## LaW2Al4 (I4/mmm)
HISS+SOC results
atomic volume: 17.8 Å³ per atom

## MoNi3O6 (P-1, triclinic)
r²SCAN+U results
atomic volume: 10.6 Å³ per atom

## BiIn2Te (P4/mmm, tetragonal)
r2SCAN results
atomic volume: 30.4 Å³ per atom

## Ni3Gd (R-3m, rhombohedral)
r2SCAN results
atomic volume: 14.3 Å³ per atom
measured: volume 14.70 Å³/atom (diffraction)

## PtPdW (Imm2, orthorhombic)
r2SCAN results
atomic volume: 15.0 Å³ per atom

## AgAu3In (C2/c)
r2SCAN results
atomic volume: 18.2 Å³ per atom

## Al5PBi2Sb2 (R3m, rhombohedral)
GAM results
atomic volume: 30.2 Å³ per atom

## MnAg2SbS4 (Pmn2_1, orthorhombic)
r2SCAN results
atomic volume: 23.8 Å³ per atom

## In4Pd15Zr (P4/mmm, tetragonal)
r2SCAN results
atomic volume: 16.0 Å³ per atom

## Co3Sc2Ge4 (Cmce, orthorhombic)
r2SCAN results
atomic volume: 14.5 Å³ per atom

## rutile MnO2
r2SCAN results
atomic volume: 9.2 Å³ per atom
measured: volume 9.24 Å³/atom (diffraction)

## MnMgRb2Cl6 (R-3m, rhombohedral)
r²SCAN+U+rVV10 results
atomic volume: 25.6 Å³ per atom

## MgRh5 (Cmmm)
r2SCAN results
atomic volume: 14.1 Å³ per atom

## InYSrBr6 (P-31c, trigonal)
r²SCAN+rVV10 results
atomic volume: 36.9 Å³ per atom

## NiCoSi4 (P4/mmm, tetragonal)
r2SCAN results
atomic volume: 12.6 Å³ per atom

## Ga5CuTe8 (P-42m, tetragonal)
r²SCAN+rVV10 results
atomic volume: 29.7 Å³ per atom

## V2CuO6 (P-1, triclinic)
r²SCAN+U+rVV10 results
atomic volume: 11.3 Å³ per atom

## fluorite-type PbO2
r2SCAN results
atomic volume: 12.5 Å³ per atom
measured: PbO2 (P42/mnm): volume 13.88 Å³/atom (diffraction)

## CuAgHf4 (P4/mmm, tetragonal)
r2SCAN results
atomic volume: 19.5 Å³ per atom

## ordered Cd0.125Hg0.125Zn0.75Se (P3m1, trigonal)
PET-MAD-S 1.6 (machine-learned potential) results
atomic volume: 24.3 Å³ per atom

## AmCuS2 (P2_1/c, monoclinic)
r2SCAN results
atomic volume: 19.4 Å³ per atom

## AlLaCa2O (P4/mmm, tetragonal)
r2SCAN results
atomic volume: 23.6 Å³ per atom

## ordered Sc2In0.5Ga0.5N (P-6m2, hexagonal)
PBEsol results
atomic volume: 16.1 Å³ per atom

## Sn2ZrS4Se2 (P3m1, trigonal), under an applied pressure of 4 GPa
PET-OMat-S+D3(BJ) (machine-learned potential) results
atomic volume: 21.2 Å³ per atom